When K3CdF7 (Cm) is calculated with HSE06, the computed energy gap is 2.71 eV.

We ran HSE06 on La4Ge3 (I-43d) and found that its computed energy gap is 0.00 eV.

When Ba2ScRuO6 (Fm-3m) is calculated with HSE06, the computed energy gap is 2.00 eV.

When YSc3 (Pmmn) is calculated with r2SCAN, the computed energy gap is 0.00 eV.

We ran LC-ωPBE on MgCd2Hg2Se5 (R3m) (remark: doubtful: differences from other cells or methods may come from unequal k-meshes, smearings or other settings) and found that its computed energy gap is 6.32 eV.

When Ti3GeO7 (P21/m) is calculated with HSE06, the computed energy gap is 2.95 eV.

When NaTiBr4 (P2/m) is calculated with HSE06, the computed energy gap is 2.81 eV.

We ran HSE06 on zincblende ZnTe and found that its computed energy gap is 2.24 eV. Measurements on ZnTe (F-43m) find a band gap of 2.39 eV (2 K).